Calculated properties

1. Ba₅As₃H (space group P6₃/mcm, #193): r2SCAN+rVV10 E_f -1.27 eV/atom
2. LaScO3 (space group P-6m2), at 3 GPa: DFT-PBEsol average volume per atom 17.8 A^3/atom; vs observed: LaScO3 (Pnma) at ambient pressure: volume = 13.31 Å³/atom (diffraction)
3. SrZn₄Al (space group Cmmm, #65), wavelength: 532, thickness: 10: DFT-PBEsol lowest plasma energy Ep over electric-field directions 5.45 eV, power reflection coefficient at 532 nm 71 %, −ε′/ε″ (532 nm) 0.71, color coordinate L* 87, a* value -2, colour coordinate b* -1
4. tetragonal tantalum oxyphosphate: DFT (r2SCAN) high-frequency dielectric constant 3.72, frequency of the lowest-lying optical mode 47 cm^-1, max. Gamma-point phonon frequency (incl. LO/TO splitting) 1238 cm^-1, refractive index for light polarised along the slowest principal axis 1.96, largest principal value of Z*(Ta) 7.24 e
5. half-Heusler MnNiSb (space group F-43m, #216): the calculation of magnetocrystalline anisotropy (cubic symmetry alone, to second order) self-consistent r2SCAN magnetocrystalline anisotropy constant K 0.00 MJ/m³, magnetocrystalline anisotropy energy (MAE) per magnetic atom from self-consistent r²SCAN calculations 0.000 meV, anisotropy field μ0H_A (self-consistent r2SCAN) 0.0 T, self-consistent r2SCAN energy-product limit 0 kJ/m³, κ (magnetic hardness, r2SCAN, self-consistent) 0.00
6. ordered Mg₀.₈Zn₀.₂O (space group I4/mmm, #139): hybrid DFT (HSE06) calculated direct gap Eg^dir 5.49 eV, density 4.30 g cm⁻³, energy relative to competing phases 25 meV/atom
7. P2TeO7 (space group P21/c): hybrid DFT (HSE06) calculated energy band gap 5.47 eV
8. rutile stannic oxide (space group P4₂/mnm, #136), at 3 GPa: GLLB-SC calculated energy band gap 3.22 eV; vs observed: SnO2 (rutile, P42/mnm) at ambient pressure: band gap = 3.5 eV
9. TaNbCo6 (space group P4/mmm), +2% uniaxial strain along [100]: DFT (r2SCAN) average DOS within approximately ±0.2 eV of the Fermi level 0.848 states/eV per atom
10. AlBPSb (space group P3m1, #156): PET-MAD-S 1.6 (machine-learned potential) average volume per atom 19.5 A^3/atom
11. Cs2Cd(CO3)2 (space group R-3m): hybrid DFT (HSE06) calculated energy band gap 4.63 eV
12. Zn2SSe (space group P-4m2), +4.5% biaxial strain in the (001) plane: DFT-PBEsol VRH shear modulus G 30.08 GPa, E_Hill 77.68 GPa, elastic tensor component C11 110.0 GPa, elastic tensor component C12 31.09 GPa, elastic tensor component C13 51.68 GPa
13. PdGeO3 (space group Pmma): r2SCAN+rVV10 density 6.09 g cm⁻³, energy relative to competing phases 174 meV/atom, E_coh 4.62 eV/atom
14. I₆BrCl (space group P1, #1): HSE06+D3 net spin moment 0.00 μ_B/atom
15. SiSSe (space group P3m1, #156), sheet, 4-layer: PBE+D3(BJ) cleavage energy 0.40 J m-2
16. MgCNi₃ (space group Pm-3m, #221): DFT-PBE average volume per atom 11.2 A^3/atom